[r2SCAN] AgInZr2 [I4/mmm, no. 139], neutral antisite Zr on the In sublattice, 32-atom simulation cell: mean radial shift ⟨Δr⟩ of the defect's first neighbours (negative if inward) = 0.003 Å, largest displacement magnitude among host-lattice atoms = 0.016 Å
[r²SCAN+rVV10 and r²SCAN] PtSSe [C2/m, no. 12]: wavenumber ν̃ of the most intense IR line = 308 cm-1, absolute infrared intensity of the most intense band = 79.4 km/mol, total integrated IR intensity = 214 km/mol, highest polar longitudinal optical phonon frequency = 336 cm-1
[r2SCAN] MgPdY4 [F-43m, no. 216]: atomic volume = 27.9 Å³ per atom
[r²SCAN+rVV10] P-3m1 Er2O2Se(0001) on R-3m Sb2Te3(0001): work of separation = 0.32 J/m2, shortest interatomic distance across the interface = 3.23 Å, interface dipole Δ = 0.05 eV
[r²SCAN+rVV10] C5H5BrCuN3O2 [P21/c]: electron band mass = 30.00 m_e
[HSE06] Cu3SbSe3 [Pnma]: calculated bandgap = 1.32 eV [experiment: band gap 0.95 eV (powder, 295 K, optical absorption edge)]
[r²SCAN+U shifted to the HSE06 gap] Br6In2U [P21/c, no. 14]: refractive index along the b axis at 589 nm = 2.08
[r²SCAN+rVV10 with HSE06 band edges] monolayer zirconium diselenide stacked on monolayer WTeS (remark: this method failed a lab check: barrier for holes): valence band step from ZrSe2 to WTeS = -0.0599 eV